First-principles data

Calculations on LaTaN2O in P4mm with WC yield an atomic volume of 13.4 Å³/atom.

With PET-OMat-S (machine-learned potential), we obtain for Ni2Ag4Cu3Sn3 in P3m1 an atomic volume of 16.4 Å³/atom.

Calculations on Al3AuRh2Zr3 in P-62m with DFT-r2SCAN yield an atomic volume of 17.7 Å³/atom.

With r2SCAN+U, we obtain for Li3FeB2O6 in P-1 an atomic volume of 9.8 Å³/atom.

With DFT-r2SCAN, we obtain for Pt9Mn2Ta in P4/mmm an atomic volume of 15.2 Å³/atom.

With DFT-r2SCAN, we obtain for Rh4NiLa2As3 in P-4m2 an atomic volume of 18.1 Å³/atom.

With PET-OMat-S (machine-learned potential), we obtain for high-pressure delta-V2O5 ((010) in-plane biaxial strain of +1.5%) an atomic volume of 10.9 Å³/atom. In the lab, unstrained V2O5 (Pmmn) shows a volume of 12.91 Å³/atom (diffraction).

Calculations on GaFeGd3S7 in P63 with DFT-r2SCAN yield an atomic volume of 20.9 Å³/atom. Experiment gives it a volume of 20.78 Å³/atom (293 K, diffraction).